{"formula": "rhombohedral MgAl2Te4", "sg": "R-3m", "xc": "r2SCAN+rVV10, without spin-orbit coupling", "CBM effective mass [m_e]": 0.34}
{"formula": "cubic AgPb3", "sg": "Pm-3m", "xc": "DFT (PBE)", "mean atomic volume [Å^3/atom]": 28.3}
{"formula": "monoclinic Hg2NbCl7", "sg": "Cc", "xc": "an optimally tuned hybrid with spin-orbit coupling", "calculated bandgap energy [eV]": 3.37}
{"formula": "orthorhombic NbTi3N4", "sg": "Cmmm", "xc": "DFT (PBEsol)", "mean atomic volume [Å^3/atom]": 9.6}
{"formula": "tetragonal CaCuZn2Al4", "sg": "P4/mmm", "xc": "DFT (r2SCAN)", "mean atomic volume [Å^3/atom]": 17.7}
{"formula": "hexagonal ZrCo3B2", "sg": "P6/mmm", "xc": "DFT (r2SCAN)", "formation energy [eV/atom]": -0.47}
{"formula": "NaTiNi2", "sg": "Fm-3m", "xc": "DFT (r2SCAN)", "spectral width of the hyperbolic region [eV]": 0.00, "metric chroma (C*)": 7, "lightness in CIE L*a*b* colour space": 76, "a*": 0.00, "b* (yellowness/blueness)": -7, "minimum plasma frequency over polarization directions [eV]": 5.34}
{"formula": "monoclinic BaSr3Ti4O12", "sg": "Cm", "xc": "DFT (r2SCAN)", "formation energy [eV/atom]": -3.44}
{"formula": "Al2CrI2Cl8", "sg": "C2/m", "xc": "r2SCAN+U", "calculated density [g/cm³]": 2.41, "formation energy with respect to competing phases [meV/atom]": 64}
{"formula": "trigonal LiCu2Zn3", "sg": "P-3m1", "xc": "DFT (PBEsol)", "PBEsol orientation-averaged coefficient of linear thermal expansion α at room temperature in the full quasiharmonic approximation [×10⁻⁶ K⁻¹]": 23.4, "degree of compensation of positive thermal expansion by NTE modes at room temperature, calculated with PBEsol [%]": 0.0}
{"formula": "rhombohedral Mg4Ni6SiP", "sg": "R-3m", "xc": "DFT (PBEsol)", "thermal pressure coefficient at room temperature (PBEsol) [MPa/K]": 5.05}
{"formula": "melilite Sr2CoGe2O7", "xc": "r2SCAN+U", "calculated direct band gap [eV]": 2.69}
{"formula": "cubic ZrIrBi", "sg": "F-43m", "xc": "r2SCAN+D4", "formation energy [eV/atom]": -0.78}
{"formula": "tetragonal CoZnAl2", "sg": "P4/mmm", "xc": "DFT (r2SCAN)", "calculated density [g/cm³]": 5.70, "formation energy with respect to competing phases [meV/atom]": 94, "E_coh [eV/atom]": 3.58, "DOS(E_F) [per eV per atom]": 0.23}
{"formula": "GaSe", "case": "sheet, +1.6% uniaxial strain along a shortest lattice vector", "xc": "DFT (PBEsol)", "energy difference ΔE with respect to the unstrained lattice [meV/atom]": 1.511, "uniaxial stress (tension positive) [N/m]": 1.079}
{"formula": "SrPb2WO6", "sg": "P21/c", "xc": "DFT (PBE)", "formation energy [eV/atom]": -1.95}
{"formula": "orthorhombic GeO2", "sg": "Cmc21", "experiment": "GeO2 (rutile, P42/mnm): band gap = 4.6 eV (single crystal, spectroscopic ellipsometry)", "xc": "hybrid DFT (HSE06)", "calculated direct band gap [eV]": 5.82}
{"formula": "PdBeH", "sg": "P4/mmm", "xc": "DFT (r2SCAN)", "mean atomic volume [Å^3/atom]": 8.8}
{"formula": "hexagonal CsFe2O4", "sg": "P6322", "xc": "DFT (r2SCAN)", "calculated direct band gap [eV]": 0.49}
{"formula": "CuAu-ordered GaAlN2", "sg": "P-4m2", "case": "+0.8% biaxial strain in the (001) plane", "xc": "DFT (PBEsol)", "compression modulus [GPa]": 189}
{"formula": "HfSi2", "sg": "Fddd", "xc": "DFT (PBE)", "average DOS within approximately ±0.2 eV of the Fermi level [states/eV per atom]": 0.305}
{"formula": "orthorhombic Cr3GeC", "sg": "Cmcm", "case": "without spin polarization", "xc": "DFT (r2SCAN)", "shear modulus [GPa]": 99, "elastic modulus [GPa]": 259}
{"formula": "rhombohedral B2PSb", "sg": "R3m", "case": "+2% biaxial strain parallel to (0001)", "xc": "rev-vdW-DF2", "calculated bandgap energy [eV]": 0.57}
{"formula": "rock-salt NbC", "sg": "Fm-3m", "experiment": "shear modulus = 182 GPa, Young's modulus = 488 GPa (room-temperature experiment of Brown et al. 1966), C11 = 620 GPa (rock salt, single crystal), C12 = 200 GPa (rock salt, single crystal)", "xc": "DFT (PBEsol)", "average DOS within approximately ±0.2 eV of the Fermi level [states/eV per atom]": 0.360, "average Fermi velocity [10⁵ m/s]": 8.203, "G_VRH [GPa]": 222.4, "Hill-averaged Young's modulus [GPa]": 542.2, "C11 [GPa]": 721.6, "C12 [GPa]": 121.7}
{"formula": "trigonal EuTiNb2N4", "sg": "P-3m1", "xc": "hybrid DFT (HSE06)", "calculated density [g/cm³]": 8.17}
{"formula": "L12 ZrIr3", "sg": "Pm-3m", "xc": "DFT (PBEsol)", "lowest ω_opt(Γ) (< 0 if imaginary) [1/cm]": 142.2, "mean free path of electrons at room temperature [nm]": 10.36}
{"formula": "trigonal GaAl2B3P6", "sg": "P3m1", "xc": "DFT (PBEsol)", "G_VRH [GPa]": 71.97, "Hill-averaged Young's modulus [GPa]": 177.2, "C11 [GPa]": 206.2, "C12 [GPa]": 49.65, "C13 [GPa]": 46.26}
{"formula": "hexagonal Sc3Zr2Si3", "sg": "P63/mcm", "xc": "DFT (r2SCAN)", "mean atomic volume [Å^3/atom]": 19.6}
{"formula": "orthorhombic Rb3TaS4", "sg": "Pnma", "xc": "r2SCAN+rVV10", "formation energy [eV/atom]": -1.50}
{"formula": "PH2I2", "sg": "C2", "xc": "r2SCAN+D4", "net magnetization [μ_B/atom]": 0.00}
{"formula": "orthorhombic ZrTi2N3", "sg": "Cmcm", "xc": "DFT (PBEsol)", "calculated density [g/cm³]": 6.179, "avg. NN distance r_NN [Å]": 2.116, "lattice parameter a [Å]": 4.351, "unit-cell parameter b [Å]": 12.99, "unit-cell parameter c [Å]": 4.354}
{"formula": "rhombohedral GaS", "sg": "R-3m", "case": "2D slab, 2 ML", "xc": "PBE+D3(BJ)", "energy of cleavage [J/m^2]": 0.30}